Q: What does DFT (r2SCAN) give for MnFeAlSi (Pmmm)?
A: The energy above hull is 46 meV/atom, the cohesive energy is 4.32 eV/atom, the states at Fermi level is 0.32 per eV per atom, the unenhanced Sommerfeld coefficient is 2.96 mJ/(mol K²) and the density is 5.58 g/cm³.

Q: What does DFT (r2SCAN) give for CuCr₅S₈ (#216)?
A: The energy above hull is 15 meV/atom, the cohesive energy is 4.16 eV/atom, the states at Fermi level is 0.35 per eV per atom, the unenhanced Sommerfeld coefficient is 11.5 mJ/(mol K²) and the density is 3.91 g/cm³.

Task: estimate the DFT (r2SCAN) result for IrGa2Ge (Cmcm).
Answer: energy above hull 137 meV/atom, cohesive energy 4.41 eV/atom, states at Fermi level 0.26 per eV per atom, unenhanced Sommerfeld coefficient 2.44 mJ/(mol K²), density 10.28 g/cm³ and formation energy with spin-orbit coupling -0.232 eV/atom

Task: estimate the DFT (r2SCAN) result for Y2Si (C2/m).
Answer: energy above hull 100 meV/atom, cohesive energy 4.90 eV/atom, states at Fermi level 0.32 per eV per atom, unenhanced Sommerfeld coefficient 2.25 mJ/(mol K²) and density 4.42 g/cm³

Q: What does DFT (r2SCAN) give for Ti₆NiP₂ (#189)?
A: The energy above hull is 24 meV/atom, the cohesive energy is 5.26 eV/atom, the states at Fermi level is 0.80 per eV per atom, the unenhanced Sommerfeld coefficient is 17.01 mJ/(mol K²) and the density is 5.11 g/cm³.

Task: estimate the DFT (r2SCAN) result for MoPd₈ (#139).
Answer: energy above hull 0.0 meV/atom, cohesive energy 4.36 eV/atom, states at Fermi level 0.80 per eV per atom, unenhanced Sommerfeld coefficient 16.92 mJ/(mol K²) and density 11.76 g/cm³

Q: What does DFT (r2SCAN) give for Nb₂RuGa₃ (#194)?
A: The energy above hull is 43 meV/atom, the cohesive energy is 5.03 eV/atom, the states at Fermi level is 0.69 per eV per atom, the unenhanced Sommerfeld coefficient is 9.78 mJ/(mol K²) and the density is 9.00 g/cm³.

Task: estimate the DFT (r2SCAN) result for Ti₄Cr₂Zn₃C₃ (#15).
Answer: energy above hull 156 meV/atom, cohesive energy 4.86 eV/atom, states at Fermi level 0.40 per eV per atom, unenhanced Sommerfeld coefficient 11.4 mJ/(mol K²) and density 5.76 g/cm³

Task: estimate the DFT (r2SCAN) result for AgAu₆Al (#123).
Answer: energy above hull 32 meV/atom, cohesive energy 3.50 eV/atom, states at Fermi level 0.30 per eV per atom, unenhanced Sommerfeld coefficient 5.60 mJ/(mol K²), density 15.99 g/cm³ and formation energy with spin-orbit coupling -0.135 eV/atom

Task: estimate the DFT (r2SCAN) result for Ca₃Zn₄Ga₄ (#71).
Answer: energy above hull 29 meV/atom, cohesive energy 2.56 eV/atom, states at Fermi level 0.40 per eV per atom, unenhanced Sommerfeld coefficient 10.4 mJ/(mol K²) and density 4.88 g/cm³

Task: estimate the r2SCAN+rVV10 result for PtV2Se7 (C2/m).
Answer: energy above hull 79 meV/atom, cohesive energy 4.06 eV/atom, states at Fermi level 0.16 per eV per atom, unenhanced Sommerfeld coefficient 3.7 mJ/(mol K²), density 6.81 g/cm³ and formation energy with spin-orbit coupling -0.566 eV/atom

Q: What does DFT (r2SCAN) give for V2Ni2Pd (P4/mbm)?
A: The energy above hull is 83 meV/atom, the cohesive energy is 4.71 eV/atom, the states at Fermi level is 0.46 per eV per atom, the unenhanced Sommerfeld coefficient is 5.40 mJ/(mol K²) and the density is 8.62 g/cm³.

Task: estimate the DFT (r2SCAN) result for BaPt₆B₃ (#1).
Answer: energy above hull 71 meV/atom, cohesive energy 5.93 eV/atom, states at Fermi level 0.26 per eV per atom, unenhanced Sommerfeld coefficient 6.1 mJ/(mol K²), density 13.56 g/cm³ and formation energy with spin-orbit coupling -0.423 eV/atom

Task: estimate the DFT (r2SCAN) result for Sr₂Zn₄AlSi₃ (#115).
Answer: energy above hull 17 meV/atom, cohesive energy 3.05 eV/atom, states at Fermi level 0.21 per eV per atom, unenhanced Sommerfeld coefficient 5.1 mJ/(mol K²) and density 4.73 g/cm³

Task: estimate the DFT (r2SCAN) result for La₆Co₂Zn (#71).
Answer: energy above hull 36 meV/atom, cohesive energy 3.92 eV/atom, states at Fermi level 0.83 per eV per atom, unenhanced Sommerfeld coefficient 17.64 mJ/(mol K²) and density 6.72 g/cm³

Task: estimate the DFT (r2SCAN) result for Ti₂MnFeIr₂Ga₂ (#115).
Answer: energy above hull 41 meV/atom, cohesive energy 5.26 eV/atom, states at Fermi level 0.42 per eV per atom, unenhanced Sommerfeld coefficient 7.92 mJ/(mol K²), density 10.8 g/cm³ and formation energy with spin-orbit coupling -0.604 eV/atom

Q: What does DFT (r2SCAN) give for Mg₃HfPt₂ (#26)?
A: The energy above hull is 47 meV/atom, the cohesive energy is 4.58 eV/atom, the states at Fermi level is 0.47 per eV per atom, the unenhanced Sommerfeld coefficient is 6.60 mJ/(mol K²), the density is 9.62 g/cm³ and the formation energy with spin-orbit coupling is -0.757 eV/atom.

Q: What does DFT (r2SCAN) give for ScRhCuAl (#216)?
A: The energy above hull is 83 meV/atom, the cohesive energy is 4.95 eV/atom, the states at Fermi level is 0.52 per eV per atom, the unenhanced Sommerfeld coefficient is 4.92 mJ/(mol K²) and the density is 6.66 g/cm³.

Q: What does DFT (r2SCAN) give for Y₃Au₄Si₄ (#71)?
A: The energy above hull is 0.0 meV/atom, the cohesive energy is 4.86 eV/atom, the states at Fermi level is 0.31 per eV per atom, the unenhanced Sommerfeld coefficient is 8.0 mJ/(mol K²), the density is 8.96 g/cm³ and the formation energy with spin-orbit coupling is -0.825 eV/atom.

Task: estimate the DFT (r2SCAN) result for Hf3Pd4As4 (Pm).
Answer: energy above hull 0.0 meV/atom, cohesive energy 5.12 eV/atom, states at Fermi level 0.08 per eV per atom, unenhanced Sommerfeld coefficient 2.1 mJ/(mol K²), density 10.61 g/cm³ and formation energy with spin-orbit coupling -0.842 eV/atom

Q: What does DFT (r2SCAN) give for AcOs₂Si₂ (#139)?
A: The energy above hull is 0.0 meV/atom, the cohesive energy is 6.51 eV/atom, the states at Fermi level is 0.33 per eV per atom, the unenhanced Sommerfeld coefficient is 3.90 mJ/(mol K²), the density is 11.58 g/cm³ and the formation energy with spin-orbit coupling is -0.681 eV/atom.

As measured, PdTe (P63/mmc) has a cohesive energy of 626 kJ/mol, or 3.24 eV per atom (heats of formation) and a Sommerfeld coefficient of 6.3 mJ/(mol K²) (below 10 K, from the heat capacity, on a polycrystal). As measured, PdTe (kotulskite, P63/mmc) has a formation enthalpy of -37.7 kJ/mol, or -0.195 eV/atom (298.15 K). As measured, PdTe (kotulskite, nickeline type, P63/mmc) has a density of 9.18 g/cm³.
Q: What does r2SCAN+rVV10 give for PdTe (palladium monotelluride) (#166)?
A: The energy above hull is 72 meV/atom, the cohesive energy is 3.78 eV/atom, the states at Fermi level is 0.49 per eV per atom, the unenhanced Sommerfeld coefficient is 2.32 mJ/(mol K²), the density is 8.58 g/cm³ and the formation energy with spin-orbit coupling is -0.296 eV/atom.

Task: estimate the DFT (r2SCAN) result for Pt₃Ag (#65).
Answer: energy above hull 6 meV/atom, cohesive energy 5.01 eV/atom, states at Fermi level 0.80 per eV per atom, unenhanced Sommerfeld coefficient 7.56 mJ/(mol K²), density 18.44 g/cm³ and formation energy with spin-orbit coupling -0.022 eV/atom

Q: What does DFT (r2SCAN) give for UMnB₄ (#55)?
A: The energy above hull is 11 meV/atom, the cohesive energy is 6.13 eV/atom, the states at Fermi level is 0.32 per eV per atom, the unenhanced Sommerfeld coefficient is 4.56 mJ/(mol K²), the density is 9.61 g/cm³ and the formation energy with spin-orbit coupling is -0.576 eV/atom.